DFT results

When unstrained LiNbO2 (P63/mmc) is measured, the volume is 9.66 Å³/atom (diffraction).
Task: estimate the PBEsol result for lithium niobite [P63/mmc, hexagonal] (+1.5% biaxial strain in the (0001) plane).
Answer: V/N 9.6 Å³ per atom

Q: What does MACE-MPA-0 (machine-learned potential) give for D022 VAl3 [I4/mmm] (+1% biaxial strain in the (001) plane)?
A: The V/N is 14.5 Å³ per atom.